DFT results

According to r²SCAN + spin-orbit coupling, RhSbP (space group P21/c) (remark: The undoped crystal's own electrons and holes change the coefficient by 10 μV/K or more up to 10¹⁸ per cm³ at 600 K and up to 10¹⁹ at 900 K, and the second set's often at heavier doping and lower temperature too. Those values hang on the gap, and on giving electrons and holes the same relaxation time. r2SCAN usually makes a gap too narrow. HSE06 gives these bands a gap of 0.71 eV) has a undoped carriers of each sign (300 K) of 1.6e+15 per cm³, a undoped carriers of each sign (600 K) of 8.8e+17 per cm³ and a undoped carriers of each sign (900 K) of 1.1e+19 per cm³.
At the PET-OMat-S (machine-learned potential) level, tetragonal Fe1 Ir2 Ta1 (space group I-4m2, No. 119) (remark: not the ground state) shows a bulk modulus of 197 GPa.
At the r²SCAN+rVV10 with HSE06 band edges level, I41/amd ZrSiO4(110) on Pnma TlAgTe(001) shows a valence offset (film less substrate) of -3.97 eV and a conduction offset (film less substrate) of 1.64 eV.
According to r²SCAN, orthorhombic Cu1 Ni2 Sc6 (space group Immm, No. 71) has a resistivity times mean free path along worst axis of 36.0 ×10⁻¹⁶ Ω m².
At the r²SCAN level, FeNi5 (space group Amm2) shows a nearest neighbours (Ni–Ni) of 2.45 Å and a nearest neighbours (Fe–Ni) of 2.47 Å.
At the r²SCAN level, tetragonal Cu2 Mg1 S4 Si1 (space group I-42m, No. 121) (temp. 600 K) shows a median free path (heat carriers) of 45 nm, a median speed (heat carriers) of 2.9 km/s and a median lifetime (heat carriers) of 14 ps.
At the r²SCAN+SOC level, trigonal C1 N2 Ti1 V2 (space group P-3m1, No. 164) shows a density of states within about 0.2 eV of the Fermi level of 0.612 states/eV per atom.
At the r²SCAN level, monoclinic Au2 Ca1 P1 (space group Cm, No. 8) shows a states at the Fermi level per eV per atom of its element (Ca 3d) of 0.39, a states at the Fermi level per eV per atom of its element (Au 5d) of 0.10 and a states at the Fermi level per eV per atom of its element (P 3p) of 0.40.
As measured, SrRuO3 (Pnma) at ambient pressure has a band gap of 0 eV (a metal, no gap). At the GGA-PBEsol level, hexagonal SRO (space group P6_3mc, No. 186) (at 15 GPa) shows a calculated band gap of 0.0 eV.
According to r²SCAN with HSE06 band edges, Tb on Er's site in TbErAg2Se4 (space group Cmm2) (in the growth that favours it most) has a formation energy with Fermi level in mid gap of -0.02 eV.
At the PBEsol+DMFT at 600 K with a fixed double counting level, monoclinic N3 Ni1 Ti2 (space group C2/m, No. 12) (double counting: fixed, bands: pbesol, kelvin: 600) shows a magnetic ions' share of the states at the poorer edge of the gap by DMFT, taken as 0 if there is no gap or a wide band sets it of 65 %.
At the r²SCAN+U level, the (010) monoclinic F3 O5 V3 surface (space group Cc, No. 9) (outermost layer F, subsurface F and 2 O) shows a surface energy of 0.3 J/m2.
At the r²SCAN + spin-orbit coupling level, electrons in the conduction band of cubic As3 Ga4 P1 (space group P-43m, No. 215) shows a Seebeck coefficient at 600 K (doping 1e+18 per cm³) of -356 μV/K, a Seebeck coefficient at 600 K (doping 1e+19 per cm³) of -232 μV/K and a Seebeck coefficient at 600 K (doping 1e+20 per cm³) of -161 μV/K.
At the HSE level, orthorhombic Al1 As1 In3 P3 (space group Pmm2, No. 25) (same cell size and shape as Ga3AlP3As) shows a calculated band gap of 1.8 eV.
At the r²SCAN+rVV10 level, orthorhombic antimony selenoiodide (space group Pnma, No. 62) (temp. 300 K) shows a cubic forces at classical thermal displacements percent of harmonic of 17, a four phonon percent of heat carrying phonons scattering of 12 and a tunnelling percent of conductivity of 7.
At the r²SCAN+rVV10 level, triclinic C8H3Cl3N2O2 (space group P-1, No. 2) shows a formation energy of -0.2 eV/atom.
According to r²SCAN + spin-orbit coupling, Zr2MnRu5B2 (space group P4/mbm) has a spin magnetisation of 0.22 T.
At the r²SCAN level, Zr2Ti3Bi2 (space group C2/m) shows an electrons per atom (filled shells, Zr 4d) of 3.2, a band centre from the Fermi level (filled shells, Zr 4d) of -1.59 eV, an electrons per atom (filled shells, Ti 3d) of 2.9, a band centre from the Fermi level (filled shells, Ti 3d) of -1.29 eV, an electrons per atom (filled shells, Bi 6s) of 1.6 and a band centre from the Fermi level (filled shells, Bi 6s) of -11.80 eV.
At the r²SCAN level, rhombohedral Li1 Na4 Pa3 S8 (space group R-3m, No. 166) shows a site moments (Pa) of 1.03 μB.
At the r²SCAN level, trigonal Al2 As1 B2 P3 (space group P3m1, No. 156) (under +4.5% shear between [0001] and [11-20]) shows an energy relative to the unstrained cell of 5.172 meV/atom and a shear stress of 2.220 GPa.
At the r²SCAN+rVV10 level, C12H10BrNO (space group P-1) shows an elastic constant (C24) of -4.7 GPa, an elastic constant (C25) of -2.6 GPa, an elastic constant (C26) of 0.6 GPa, an elastic constant (C34) of -1.9 GPa, an elastic constant (C35) of -3.3 GPa and an elastic constant (C36) of 2.0 GPa.
At the PBEsol+DMFT level, the (10-10) surface of Mg2FeGa3 (space group P63/mmc) (4.5 Å film) shows a calculated band gap of 0.0 eV.
At the r²SCAN+rVV10 level, C6H12MnN8O2 (space group C2/c) shows an isochoric specific heat at 298 K of 1.12 J/(g K).
According to r²SCAN, Cd2PaPuO8 (space group Cmmm) has a magnetic moment of 0.0 μB/atom.
When YAsO4 (I41/amd) is measured, the volume is 12.40 Å³/atom (diffraction). At the vdW-DF2 level, zircon-type yttrium arsenate shows a volume of 14 Å³/atom.
At the r²SCAN+rVV10 level, monoclinic Ba1 Cs2 S4 Th1 (space group P2/m, No. 10) shows a field gradient Vzz (Ba) of 9.86 ×10²¹ V/m², a field gradient's asymmetry (Ba) of 0.80, a quadrupole coupling size (Ba) of 56.3 MHz, a highest NQR line (Ba) of 31.0 MHz, a field gradient Vzz (Th) of 24.4 ×10²¹ V/m² and a field gradient's asymmetry (Th) of 0.74.
At the r²SCAN+rVV10 with HSE06 band edges level, Zn-site Al in orthorhombic Ba2 Bi2 Zn1 (space group Ibam, No. 72) shows a transition level above valence band (+1/0) of 0.53 eV and a transition level below conduction band (+1/0) of 0.02 eV.
According to DD-RSH-CAM, a Nb interstitial in columbite-type magnesium niobate has a transition level above valence band (+2/+1) of 4.24 eV, a transition level below conduction band (+2/+1) of 2.30 eV, a transition level above valence band (+1/0) of 4.60 eV, a transition level below conduction band (+1/0) of 1.93 eV, a transition level above valence band (0/-1) of 5.13 eV and a transition level below conduction band (0/-1) of 1.40 eV.
At the HSE level, tetragonal Ni6 Se2 Si1 (space group I4mm, No. 107) shows a sizes of the largest moments within atomic spheres (Ni) of 0.97 μB and a sizes of the largest moments within atomic spheres (Se) of 0.13 μB.
According to r²SCAN, monoclinic Co2 Ir3 Rh4 (space group C2/m, No. 12) has a volume of 13 Å³/atom.
According to r²SCAN, orthorhombic Ba1 O4 Ra1 Si1 (space group Pnma, No. 62) has a volume of 16 Å³/atom.
At the r²SCAN level, the (221) cubic Bi1 Tl1 surface (space group Pm-3m, No. 221) (remark: perhaps lowered by a distortion) shows a surface energy of 0.1 J/m2.